First-principles data

compound  symmetry  system  lab value  theory  result
tellurium pentoxide  P2<sub>1</sub>  neutral vacancy on the Te sublattice, Wyckoff 2a, (x, y, z) = (0.14, 0, 0.38), Te-rich chemical potentials  -  r2SCAN meta-GGA  change of net moment 0.0 μB
strontium zincate  Pnma  P = 4 GPa  SrZnO2 (Pnma): band gap 3.95 eV (nanostructure, optical absorption edge)  DD-r²SCANH  calculated smallest direct gap 5.163 eV
SnSO4  Pnma  -  -  r²SCAN+rVV10 and r²SCAN  electron Frohlich coupling 4.28; electron polaron binding 186 meV; electron polaron mass 2.6 m_e; hole Frohlich coupling 5.81; mean longitudinal polar phonon 41 meV
Ni<sub>2</sub>Ti<sub>3</sub>VP<sub>6</sub>O<sub>24</sub>  P1  -  -  r²SCAN+U  elastic constant (C44) 60.2 GPa; elastic constant (C55) 57.9 GPa; elastic constant (C66) 58.6 GPa; elastic constant (C14) 7.4 GPa; elastic constant (C15) -4.8 GPa; elastic constant (C16) -1.3 GPa
wurtzite cadmium monosulfide  -  S 2p3/2 photoelectron line  -  HSE06 hybrid DFT  binding energy from the valence band top 159.96 eV
Ru<sub>3</sub>Ag<sub>2</sub>Te<sub>6</sub>S  Pm  -  -  r2SCAN meta-GGA  energy of formation -0.26 eV per atom
AuCu  P6/mmm  -  AuCu (P4/mmm): volume 14.39 Å³/atom (diffraction)  PET-OMat-S (machine-learned potential)  volume 16.9 Å³ per atom
IrAl6Ge2  P-62m  -  -  r2SCAN meta-GGA  unscreened plasma energy of free electrons 5.11 eV; least unscreened plasma energy over polarisations 4.08 eV; lowest plasmon 17.90 eV; sunlight absorbed by an opaque piece 40 %; daylight through a 10 nm film 10 %; width of hyperbolic range 0.00 eV